Simulation summary

When Pd (palladium) is calculated with AM05, the volume is 15 Å³ per atom. In the lab, Pd (Fm-3m) shows a volume of 14.71 Å³/atom (diffraction).
We ran DFT-LDA on scheelite-type barium molybdate in I4₁/a, no. 88 (at p = 12 GPa) and found that its volume is 14 Å³ per atom. In the lab, BaMoO4 (I41/a) at ambient pressure shows a volume of 16.67 Å³/atom (298 K, diffraction).